Calculated properties

compound	space group	system	theory	computed energy gap [eV]	experimental value
SbB<sub>5</sub>O<sub>8</sub>F<sub>2</sub>	Cmc2<sub>1</sub>	-	GW (G0W0@r2SCAN)	7.77	-
sphalerite ZnTe	-	under biaxial strain of +1.6% in the (001) plane	HSE06@PBE	2.07	unstrained ZnTe (F-43m): band gap 2.39 eV (2 K)
calcium lutetium oxide (CaLu<sub>2</sub>O<sub>4</sub>)	R3m	-	HSE06	5.36	-
TiSiC<sub>2</sub>	R3m	+2% [1-100] uniaxial strain	PBE	1.17	-
Li2CdTiO4	I-42m	-	r2SCANh	4.37	-
Sn16ICl8F55	P4mm	-	HSE06	2.61	-
lanthanum scandium oxide (La<sub>3</sub>ScO<sub>6</sub>)	P2<sub>1</sub>/c	-	HSE06	5.88	-
indium telluride (InTe)	P6<sub>3</sub>/mmc	-	HSE06	1.26	InTe (P63/mmc): band gap 1.8 eV (film, 2 layers, scanning tunnelling spectroscopy)
copper zinc oxide (Cu<sub>2</sub>ZnO<sub>3</sub>)	P-3m1	-	r2SCAN	0.00	-
calcium lead fluoride (CaPb<sub>2</sub>F<sub>6</sub>)	I4/mmm	-	HSE06	5.82	-
TaWS2Se2	C2/m	-	LDA	0.00	-
Ni-In-Ga compound Ni<sub>3</sub>In<sub>2</sub>Ga	P-6m2	-	r2SCAN	0.00	-
gallium aluminum nitride (GaAlN<sub>2</sub>)	R3m	-	PBEsol	2.67	-
potassium barium cobalt oxide (KBaCo<sub>2</sub>O<sub>4</sub>)	I-4	-	r2SCAN+U	1.06	-
MnTiF5	P-1	-	HSE06	3.38	-
B1 HfN	-	10 GPa	PBEsol	0.00	HfN (Fm-3m) at ambient pressure: band gap 0 eV (a metal, no gap)
LiRh<sub>2</sub>O<sub>4</sub> spinel	-	-	r2SCAN	0.00	-
La2Pt2SiGe	Imm2	1 + 1 superlattice	AM05	0.00	-
Rb-Pt compound Rb<sub>2</sub>Pt	P6<sub>3</sub>/mmc	-	HSE06	2.18	-
thallium tantalum vanadium sulfide (Tl<sub>6</sub>TaVS<sub>8</sub>)	P-43m	-	r2SCAN	2.23	-
cesium strontium iodide (Cs<sub>2</sub>SrI<sub>4</sub>)	I-42d	-	HSE06	4.40	-
cesium fluoride (CsF<sub>3</sub>)	Pnnm	-	r2SCAN	2.70	-
B<sub>3</sub>As<sub>2</sub>Sb	Imm2	-	HSE06@PBE	1.42	-
LaB<sub>3</sub>N<sub>4</sub>	P-62c	-	r2SCAN	1.88	-